Formula  Symmetry  System  experiment  Method  Result
Hf2CuH2  I4/mmm  on the lattice of Hf2PdH2  -  DFT (r2SCAN)  near-Fermi-level density of states (DOS, window half-width ≈ 0.2 eV) 0.606 states/eV per atom; free-carrier plasma energy averaged over all directions 4.220 eV; basal-plane Drude plasma energy ħω_p 4.266 eV; unscreened plasma frequency along c 4.127 eV; ⟨ρλ⟩ (orientational average) 10.63 10⁻¹⁶ Ω m²; ρ0λ within the basal plane 9.950 10⁻¹⁶ Ω m²
Pd5InAs  P4/mmm  -  -  DFT-PBEsol  near-Fermi-level density of states (DOS, window half-width ≈ 0.2 eV) 0.163 states/eV per atom
V2AuS4 (100)  Imm2  7.8 Å film  -  r²SCAN+rVV10  near-Fermi-level density of states (DOS, window half-width ≈ 0.2 eV) 0.478 states/eV per atom
FeAs  I41md  -  FeAs (Pnma): ordered moment = 0.5 μB (for Fe, taking the order as a simple spiral, at 4 K, by neutron diffraction, on a powder)  DFT (r2SCAN)  near-Fermi-level density of states (DOS, window half-width ≈ 0.2 eV) 0.761 states/eV per atom; mean Fermi velocity ⟨vF⟩ 3.185 10⁵ m/s; spin polarisation in the vicinity of the Fermi level -35.22 %; largest single-site spin moment (m_max) 2.522 Bohr magnetons
Sr2Zn3Al  P-6m2  +1% biaxial strain in the (11-20) plane  -  WC  near-Fermi-level density of states (DOS, window half-width ≈ 0.2 eV) 0.644 states/eV per atom
CrVCoSi  F-43m  -  -  DFT-PBEsol  near-Fermi-level density of states (DOS, window half-width ≈ 0.2 eV) 0.414 states/eV per atom; mean Fermi velocity ⟨vF⟩ 1.522 10⁵ m/s; G_Hill 117.7 GPa; VRH Young's modulus 305.6 GPa; stiffness matrix element C11 419.5 GPa; stiffness matrix element C12 169.6 GPa
Ir3Ni (110)  Pmmm  8.7 Å film  -  DFT-PBEsol  near-Fermi-level density of states (DOS, window half-width ≈ 0.2 eV) 1.266 states/eV per atom
Ru3ZnSn2  P4/mmm  at 9 GPa  -  DFT-PBEsol  near-Fermi-level density of states (DOS, window half-width ≈ 0.2 eV) 0.736 states/eV per atom
Fe6GaIn  P4/mmm  on the lattice of Fe6GaAl  -  HSE12s  near-Fermi-level density of states (DOS, window half-width ≈ 0.2 eV) 0.394 states/eV per atom; spin polarisation in the vicinity of the Fermi level -37.79 %; largest single-site spin moment (m_max) 3.247 Bohr magnetons
InSnSb (11-20)  R3m  8.5 Å film  -  r²SCAN+SOC  near-Fermi-level density of states (DOS, window half-width ≈ 0.2 eV) 0.263 states/eV per atom
V5Co  P4/mmm  -  -  hybrid DFT (HSE06)  near-Fermi-level density of states (DOS, window half-width ≈ 0.2 eV) 0.708 states/eV per atom
Lu  P63/mmc  +2% biaxial strain in the (11-20) plane  -  DFT (r2SCAN)  near-Fermi-level density of states (DOS, window half-width ≈ 0.2 eV) 1.728 states/eV per atom; mean Fermi velocity ⟨vF⟩ 2.878 10⁵ m/s; free-carrier plasma energy averaged over all directions 3.959 eV; ⟨ρλ⟩ (orientational average) 10.24 10⁻¹⁶ Ω m²; E(ε) − E(0) 7.537 meV atom⁻¹; ⟨σ∥⟩ (tension positive) 1.849 GPa
MnRh2Al3  P4/mmm  +2% biaxial strain in the (110) plane  -  TPSS  near-Fermi-level density of states (DOS, window half-width ≈ 0.2 eV) 0.310 states/eV per atom; spin polarisation in the vicinity of the Fermi level -3.35 %; largest single-site spin moment (m_max) 2.510 Bohr magnetons
Pt2Pd3Si4  P3m1  at 2.5 GPa  -  BEEF-vdW  near-Fermi-level density of states (DOS, window half-width ≈ 0.2 eV) 0.372 states/eV per atom
infinite-layer LaNiO2  -  -2% biaxial strain in the (100) plane  -  DFT (r2SCAN)  near-Fermi-level density of states (DOS, window half-width ≈ 0.2 eV) 0.125 states/eV per atom; spin polarisation in the vicinity of the Fermi level 54.92 %; largest single-site spin moment (m_max) 0.914 Bohr magnetons
ZnP2  R3m  +1% biaxial strain in the (11-20) plane, other dimensions held  -  DFT-PBEsol  near-Fermi-level density of states (DOS, window half-width ≈ 0.2 eV) 0.315 states/eV per atom; mean Fermi velocity ⟨vF⟩ 9.726 10⁵ m/s; E(ε) − E(0) 1.721 meV atom⁻¹; ⟨σ∥⟩ (tension positive) 2.001 GPa